DFT results

1. monoclinic Bi4S5Te (C2/m): HSE calculated band gap 0.99 eV
2. cubic CoCu (Pm-3m): revTPSS calculated band gap 0.00 eV
3. monoclinic BaAgCrSe3 (P2_1/m): HSE calculated band gap 1.19 eV
4. orthorhombic potassium niobate (Amm2): HSE calculated band gap 3.43 eV
5. LuBi16Mg7O48 (Fmmm): r2SCANh calculated band gap 0.00 eV
6. tetragonal Sr2TiNbO6 (I4/m), +1% uniaxial strain along [110]: r²SCAN calculated band gap 0.00 eV
7. triclinic InAl4AsPSb3 (P1), P1 order with 80% unlike pairs: HSE calculated band gap 1.40 eV
8. Ba3MgSb2O9 (P63/mmc): HSE calculated band gap 4.82 eV
9. triclinic Rb2SbBrCl6 (P-1): HSE calculated band gap 1.46 eV
10. trigonal K3AcNb2O8 (P-3m1): r²SCAN calculated band gap 4.74 eV
11. double perovskite Cs2NaFeCl6 (Fm-3m): HSE calculated band gap 3.11 eV; vs lab value: optical gap 2.1 eV (roughly, at room temperature, by optical absorption and photoluminescence, on a single crystal)
12. orthorhombic Nd3OsO7 (Cmcm): HSE (remark: 4f levels left out) calculated band gap 2.47 eV
13. BaGd2Se3 (P-3m1), on the lattice of BaLa2Se3: HSE calculated band gap 0.00 eV
14. ε-tellurium tetraiodide: DFT-LDA calculated band gap 1.22 eV
15. Li2FeSiO4 (Pmn21): HSE calculated band gap 3.66 eV
16. triclinic K2MgWO2(AsO4)2 (P1): r²SCAN calculated band gap 3.59 eV